AuBiAs [P3m1]
functional: PBEsol
remark: without LO-TO splitting
highest zone-center phonon frequency: 151 cm-1

Nb₂Ni₃Co [R-3m], under 7.5 GPa
functional: PET-MAD-S 1.6 (machine-learned potential)
remark: without LO-TO splitting
highest zone-center phonon frequency: 400 cm-1

HfTiCu4In2 [P4/mmm]
functional: HSE06
remark: without LO-TO splitting
highest zone-center phonon frequency: 233 cm-1

rock-salt lead monosulfide
functional: vdW-DF3-opt2
remark: without LO-TO splitting
highest zone-center phonon frequency: 69 cm-1
experimental value: highest zone-centre phonon = 65.04 cm⁻¹ (300 K, zone-centre TO phonon)

tetradymite-type Bi₂Se₂Te
functional: LDA
remark: without LO-TO splitting
highest zone-center phonon frequency: 170 cm-1
experimental value: highest zone-centre phonon = 159 cm⁻¹ (rhombohedral tetradymite-type, 300 K, polarised micro-Raman)

Cd₃Hg₅S₄Se₄ [P3m1]
functional: MACE-MPA-0 (machine-learned potential)
remark: without LO-TO splitting
highest zone-center phonon frequency: 257 cm-1

Mg₂EuAs₂ [P-3m1]
functional: HSE06
remark: without LO-TO splitting
highest zone-center phonon frequency: 270 cm-1

Cu₂HgSiSeTe₃ [Cm], -2.4% [100] uniaxial strain
functional: r2SCAN
remark: without LO-TO splitting
highest zone-center phonon frequency: 374 cm-1

La₅Nb₂O₁₂ [C2/m]
functional: PBEsol
remark: without LO-TO splitting
highest zone-center phonon frequency: 699 cm-1

CaAu₂SnS₄ [I222]
functional: r²SCAN+rVV10
remark: has imaginary modes; without LO-TO splitting
highest zone-center phonon frequency: 353 cm-1

Au₂SiSb [R-3m]
functional: PBEsol
remark: without LO-TO splitting
highest zone-center phonon frequency: 241 cm-1

In₄GaAsSb₄ [Imm2], under biaxial strain of +1.2% in the (001) plane
functional: PBEsol
remark: without LO-TO splitting
highest zone-center phonon frequency: 201 cm-1